Computed values

- LaThPbSb in Pmm2, #25: DFT (r2SCAN) volume 34.5 A^3/atom
- CdTl2Te4 in I-4: DFT-PBEsol volume 35.0 A^3/atom
- CsBrCl4 in C2/m, #12: r2SCAN+rVV10 volume 31.8 A^3/atom
- LuAuGe in P63mc, #186: DFT (LDA) volume 19.0 A^3/atom; vs observed: volume = 19.68 Å³/atom (diffraction)
- half-Heusler LuNiSb in F-43m: DFT-PBEsol volume 19.7 A^3/atom; vs observed: volume = 20.04 Å³/atom (diffraction)
- RbNa4SnSb in R3m, #160: DFT (r2SCAN) volume 31.5 A^3/atom
- Lu3RuRhIn4 in P-6: DFT (r2SCAN) volume 21.3 A^3/atom
- Zr5SnSb3 in P63/mcm, #193: DFT (r2SCAN) volume 22.1 A^3/atom
- ordered GeS0.5Te0.5 in Pm, #6, +1.6% (100) biaxial strain: PET-OMat-S (machine-learned potential) volume 27.4 A^3/atom
- ordered Na0.5Li0.5TaO3 in R3, #146: DFT (r2SCAN) volume 11.3 A^3/atom
- B2 CoGa in Pm-3m, #221: DFT (LDA) volume 11.1 A^3/atom; vs observed: volume = 11.98 Å³/atom (diffraction)
- Sr(OH)2·H2O in Pmc21, #26: r2SCAN+rVV10 volume 9.1 A^3/atom
- NiCo(TeO3)2 in P3: r2SCAN+U volume 14.4 A^3/atom
- LaCu2Si2 in I4/mmm: DFT (r2SCAN) volume 17.0 A^3/atom
- AgAlS2 in P3m1: DFT-PBE volume 18.7 A^3/atom; vs observed: volume = 18.14 Å³/atom (diffraction)
- NiSiF6 in R-3, #148: DFT-PBE volume 11.6 A^3/atom